[r2SCAN] Ti2CAs (P63/mmc, #194): r2SCAN square-wire resistivity ρ (w = 8 nm, T = 300 K, any SOC correction included) = 38.6 μΩ·cm, electron transport relaxation time τtr at 300 K (Drude model, r2SCAN, incl. any SOC correction) = 7.2 fs, r2SCAN Ziman electron-phonon resistivity at 77 K, SOC-corrected where applicable = 3.46 μΩ·cm, Drude plasma frequency from r2SCAN, SOC-corrected where applicable = 4.13 eV, temperature coefficient of the phonon-limited resistivity at 300 K (r2SCAN, with any spin-orbit correction) = 0.424 % per K, ratio of the resistivity along the least conductive direction to that along the most conductive = 1.56
[r2SCAN] La-Ru compound La2Ru (Pnma, #62): mass density = 7.52 g cm⁻³, ΔE vs. competing phases = -31 meV/atom, energy of cohesion = 5.04 eV per atom, DOS at the Fermi level = 0.61 per eV per atom
[r2SCAN + SOC] cesium telluride (Cs2Te3) (Cmc21, #36), hole carriers (remark: The undoped crystal's own electrons and holes change the coefficient by 10 μV/K or more up to 10¹⁸ per cm³ at 600 K and up to 10¹⁹ at 900 K, and the second set's often at heavier doping and lower temperature too. Those values, of which some even have their sign reversed, hang on the gap, and on giving electrons and holes the same relaxation time. r2SCAN usually makes a gap too narrow. HSE06 gives these bands a gap of 1.08 eV): (S²σ/τ)_max at T = 300 K = 16 ×10¹⁰ W/(m K² s), (S²σ/τ)_max at T = 600 K = 18 ×10¹⁰ W/(m K² s), (S²σ/τ)_max at T = 900 K = 18 ×10¹⁰ W/(m K² s)
[r2SCAN+rVV10] potassium calcium copper chloride (KCaCu2Cl6) (P-1, #2): shortest Cu–Cl distance = 2.18 angstrom, shortest Ca–Cl distance = 2.71 angstrom, shortest K–Cl distance = 3.04 angstrom
[r2SCAN+U and HSE06] FeMg7Si4O16 (P-1, #2): vibrational frequency with the highest IR intensity = 881 cm⁻¹, maximum IR mode intensity = 2447 km/mol, total intensity of the IR-active modes = 16890 km/mol, largest ωLO among the polar modes = 1068 cm⁻¹
[rVV10] Sb4Se4BrCl3 (P3m1), -3.6% uniaxial strain along [1-100]: minimum optical phonon frequency ω_min at the Γ point (imaginary modes negative) = 51.09 cm⁻¹
[r2SCAN] rubidium chromium oxide (RbCr3O8) (P-3, #147): B0 = 21 GPa
[r2SCAN+rVV10] Rb2BiScTe4 (P2/m): me* = 0.86 m₀
[r2SCAN] lithium barium tantalum oxide (LiBa4Ta3O12) (Im-3m, #229), neutral H interstitial (H_i), supercell size: 40 atoms: largest atomic shift in the host crystal = 0.333 angstrom
[r2SCAN] francium barium americium oxide (Fr2BaAm2O7) (I4/mmm, #139): net spin moment = 0.0 μB per atom
[r2SCAN] Ag-Ga compound AgGa4 (Cmcm, #63): reflectance at 450 nm = 77 %, reflectance at 550 nm = 74 %, reflectance at 633 nm = 70 %, reflectance at 650 nm = 70 %
[r2SCAN] monoclinic ZrO2 (P21/c), F on O's site next to interstitial F (remark: F_O–F_i can rearrange into a lower defect; the host may rearrange around F_i(0); F_i can rearrange into a lower defect): association energy ((F_O-F_i) (q = +1) formed from F_O (q = +1) + F_i (q = 0), energy cost of separating the pair) = 0.09 eV
[r2SCAN+rVV10] SnN7H16Se3 (P-1, #2): zz component of the Sn electric-field-gradient tensor in its principal axis system = -12.5 ×10²¹ V/m², ηQ(Sn) = 0.83
[r2SCAN+rVV10] Y6RhTe2 (Pnma), (100) surface, ending in YTe over Y: work function = 3.3 eV
[PBEsol] copper indium hafnium oxide (CuInHf2O6) (R3, #146): me* = 0.47 m₀
[LDA] epsilon-Ti2N, -2% equibiaxial strain in (110): mean atomic volume = 11 Å³ per atom [expt.: unstrained Ti2N (P42/mnm): volume = 12.37 Å³/atom (diffraction)]
[RPBE] Sb2O5 (C2/c, #15): mean atomic volume = 12 Å³ per atom [expt.: volume = 11.37 Å³/atom (diffraction)]
[r2SCAN] manganese zinc nitride (Mn7ZnN2) (P4/mmm, #123): ρ × λ (worst axis) = 52.4 ×10⁻¹⁶ Ω m², current spin polarization = 41 %
[r2SCAN] Sc8SiTe3 (Pm, #6): elastic tensor component C44 = 61.0 GPa, elastic tensor component C55 = 47.2 GPa, elastic tensor component C66 = 56.7 GPa, elastic tensor component C15 = 0.5 GPa, elastic tensor component C25 = -0.1 GPa, elastic tensor component C35 = 2.4 GPa
[r2SCAN] La-Co-Ni-Ir compound La8CoNiIr2 (Cmmm, #65), Ir-193 Mossbauer data: Ir Mössbauer isomer shift with respect to iridium metal = 3.79 mm/s
[r2SCAN] AuTi4GeC2 (P-6m2, #187): L* = 76, color coordinate a* = -5, b* coordinate in CIELAB colour space = 5, CIELAB chroma = 7
[HISS] Sr-Ir-Rh-Ga compound SrIrRh2Ga4 (R-3m, #166): calculated Eg = 0.0 eV
[r2SCAN+rVV10] TiN (100) contact to ML BiOCl: work per unit area to rigidly separate the interface = 0.542 J/m², height of the monolayer above the substrate surface = 2.90 angstrom, contact work function = 2.89 eV, E_vac(with sheet) − E_vac(without sheet) = 1.20 eV
[r2SCAN] Be4Te3Se (P-4m2), (100) surface, ending in Be2Te2 over Be2TeSe, from the bulk band edges: CBM depth below vacuum = 3.2 eV
[r2SCAN] Sc-Co-In compound Sc5CoIn4 (P4/mmm, #123): density of states at the Fermi energy = 0.43 per eV per atom
[r2SCAN with HSE06 band edges] CdCu2SiTeSe3 (Cm, #8), F substitutional on Se (F_Se), 4b site (0.36, 0.28, 0.22), under growth conditions most favorable to the defect: formation energy (charge +1, Fermi level at VBM) = 0.81 eV, formation energy (charge 0, Fermi level at VBM) = 2.17 eV, formation energy (charge -1, Fermi level at VBM) = 3.72 eV
[r2SCAN] YPd5As (P4/mmm), (101) surface, ending in half a plane of Pd over Pd and Pd: surface energy = 1.4 J/m²
[r2SCAN+rVV10] PbS (100)/LaCuOSe (100) junction: work per unit area to separate the interface into two free surfaces = 0.71 J/m², shortest nearest-neighbour distance across the interface = 2.77 angstrom, interface dipole potential = 0.55 eV
[r2SCAN] FeB-type ThSi: absorptive part of the interband relative permittivity at 3 eV = 15, absorptive part of the interband relative permittivity at 5 eV = 8.3
[PBEsol] TiTaGaC (P-3m1): mean atomic volume = 14 Å³ per atom
[HSE06] ZnBa2SbN (P21/m, #11): calculated minimum direct band gap = 1.16 eV, calculated band-gap energy (incl. SOC) = 0.95 eV, calculated lowest direct bandgap including spin-orbit interaction = 1.14 eV
[MACE-MPA-0 (machine-learned potential)] lutetium nickel silicide (LuNiSi) (I41md, #109), constrained to the CeNiSi lattice: B0 = 70 GPa